Computed values

As measured, LiGeBO4 (I-4) has a volume of 9.99 Å³/atom (diffraction). Calculations on tetragonal LiGeBO4 (I-4, tetragonal) with r2SCAN+rVV10 yield a volume of 9.9 Å³/atom. With r2SCAN+U, we obtain for rhombohedral K3FeF6 (R-3, rhombohedral) a volume of 16.6 Å³/atom. With rev-vdW-DF2, we obtain for cubic RhPt3 (Pm-3m, cubic) a volume of 15.1 Å³/atom. With DFT-PBE, we obtain for orthorhombic NaCoMnO4 (Imma, orthorhombic) a volume of 10.6 Å³/atom. As measured, EuNiIn2 (Cmcm) has a volume of 22.41 Å³/atom (diffraction). With DFT (r2SCAN), we obtain for EuNiIn2 (Cmcm) a volume of 22.1 Å³/atom. Experimentally, TaAl3 (I4/mmm) has a volume of 15.75 Å³/atom (293 K, diffraction). Calculations on D022 tantalum trialuminide with DFT (r2SCAN) yield a volume of 15.6 Å³/atom. Experimentally, Ta (Im-3m) has a volume of 18.01 Å³/atom (diffraction). Calculations on Ta (Im-3m) with DFT-PBE yield a volume of 18.3 Å³/atom. With DFT-PBE, we obtain for trigonal In2GaP3 (P3m1, trigonal) a volume of 24.6 Å³/atom.